Calculated properties

Task: estimate the DFT (r2SCAN) result for orthorhombic nickel monogermanide (Pnma, #62).
Answer: linear thermal expansion coefficient αa at 300 K 11.7 ×10⁻⁶ K⁻¹, linear thermal expansion coefficient αb at 300 K 6.5 ×10⁻⁶ K⁻¹ and axial thermal expansivity αc at 300 K 18.2 ×10⁻⁶ K⁻¹

Task: estimate the DFT (r2SCAN) result for trippkeite copper(II) metaarsenite.
Answer: linear thermal expansion coefficient αa at 300 K 29.0 ×10⁻⁶ K⁻¹, linear thermal expansion coefficient αb at 300 K 29.0 ×10⁻⁶ K⁻¹ and axial thermal expansivity αc at 300 K -2.5 ×10⁻⁶ K⁻¹

Task: estimate the DFT (r2SCAN) result for tetragonal barium tungsten oxide.
Answer: linear thermal expansion coefficient αa at 300 K 6.0 ×10⁻⁶ K⁻¹, linear thermal expansion coefficient αb at 300 K 6.0 ×10⁻⁶ K⁻¹ and axial thermal expansivity αc at 300 K 23.0 ×10⁻⁶ K⁻¹
Experimentally, BaWO4 (I41/a) has a linear thermal expansion coefficient of 5.1 10⁻⁶/K (single crystal, in the basal plane, 298.15 to 573.15 K) and a linear thermal expansion coefficient of 23 10⁻⁶/K (single crystal, along c, 298.15 to 573.15 K).